Within DFT-r2SCAN, Sc on Zr's site next to Ta on Zr's site in monoclinic ZrO2 (P21/c) is found to have a (0/-) thermodynamic transition level above the valence band edge of 4.06 eV. amorphous Si61Al30Ge9 oxide was studied in r²SCAN+rVV10 (remark: a learned potential made the glass), where its mass per unit volume equals 2.542 g/cm3, its Young's modulus of elasticity equals 76.336 GPa, its average coordination number of the cations equals 4.087, its bond length averaged over all bonds equals 1.676 Å and its energy of formation from the elements equals -2.876 eV/atom. Within RPBE, Reuss's bound, as under hydrostatic pressure, honeycomb Li2IrO3 is found to have a K0 of 106 GPa. Experiment gives it a bulk modulus of 106 GPa (single crystal, synchrotron single-crystal XRD to 3.8 GPa). Within DFT-r2SCAN, BaHg3Ti4O12 (Im-3) is found to have a ΔHf of -2.41 eV/atom. Within DFT-r2SCAN, ZnAlON (#26) (at 600 K) is found to have a phonon thermal conductivity (κph) of 11 W m-1 K-1, a kL (no isotope scattering) of 11 W m-1 K-1, a κL at 100 nm grain size of 6.8 W m-1 K-1, a lattice thermal diffusivity αL of 3.3 mm²/s, a volumetric heat capacity at constant volume of 3.38 MJ/(m³ K) and a Cv-weighted anharmonic phonon linewidth as % of frequency of 2.3. Within DFT-r2SCAN, Mn3Fe2Ge3 (P63/mcm) is found to have a fractional change in magnetic moment per fractional change in volume of 0.72 and a bulk modulus of 116 GPa. Within DFT-r2SCAN, Sc6RhTe2 (#189) is found to have a magnetization M of 0.11 Bohr magnetons per atom. LaGe3N5 (#19) was studied in DFT-HSE06, where its theoretical electronic band gap equals 3.96 eV. Within DFT-r2SCAN, Ta2NbMo (#216) is found to have an ε″ (interband, 0.5 eV) of 48, an ε″ (interband, 0.75 eV) of 18, an ε″ (interband, 1 eV) of 8.9, an ε″ (interband, 1.25 eV) of 10, an ε″ (interband, 1.5 eV) of 15 and an ε″ (interband, 2 eV) of 18. BaB2S6 (#64) (at 300 K) was studied in DFT-r2SCAN, where its lattice thermal conductivity along the a axis within a single 100 nm grain equals 2.3 W m-1 K-1, its lattice thermal conductivity along the b axis within a single 100 nm grain equals 2.0 W m-1 K-1 and its intragrain lattice thermal conductivity along c for a grain size of 100 nm equals 0.45 W m-1 K-1. Within DFT-PBEsol, ordered Cd0.5Zn0.5Te (#33) (-2.4% uniaxial strain along [001]) is found to have a conduction-band effective mass of 0.08 m_0. an orthorhombic V3B4 (110)/rhombohedral BaNiF6 (11-20) stack was studied in r²SCAN+rVV10 (remark: this method failed a lab check: work of separation), where its work of separation equals 2.52 J/m2.